Computed values

fcc Ir in Fm-3m by DFT (r2SCAN) => density of states within about 0.2 eV of the Fermi level 0.888 states/eV per atom, mean Fermi velocity 8.115 10⁵ m/s, shear modulus (Hill average) 243.2 GPa, Young's modulus (Hill average) 600.6 GPa, elastic constant C11 637.3 GPa, elastic constant C12 247.7 GPa; vs measured: shear modulus 214 GPa, Young's modulus 517 GPa (fcc, 293 K, static), C11 600 GPa (fcc, single crystal, 298 K), C12 252 GPa (0 K)
Pt2Al3 in P-3m1 by DFT (PBEsol) => density of states within about 0.2 eV of the Fermi level 0.173 states/eV per atom, Drude plasma energy (mean over directions) 5.434 eV, Drude plasma energy (in the basal plane) 5.933 eV, Drude plasma energy (along c) 4.266 eV, resistivity times mean free path, ρλ (mean over directions) 17.11 10⁻¹⁶ Ω m², resistivity times mean free path, ρλ (in the basal plane) 14.34 10⁻¹⁶ Ω m²